BaY2AlO4N (#140)
functional: an estimate of Ce³⁺'s light (PBEsol ΔSCF and a learned potential's force constants, scaled to measurement)
estimated energy of Ce³⁺'s 5d-4f emission: 1.70 eV

SrAl2Se4 (#66)
functional: an estimate of Ce³⁺'s light (r2SCAN+U ΔSCF and a learned potential's force constants, scaled to measurement)
estimated energy of Ce³⁺'s 5d-4f emission: 3.02 eV

Sr3GdB3N6 (#166)
functional: an estimate of Ce³⁺'s light (PBEsol ΔSCF and a learned potential's force constants, scaled to measurement)
estimated energy of Ce³⁺'s 5d-4f emission: 2.00 eV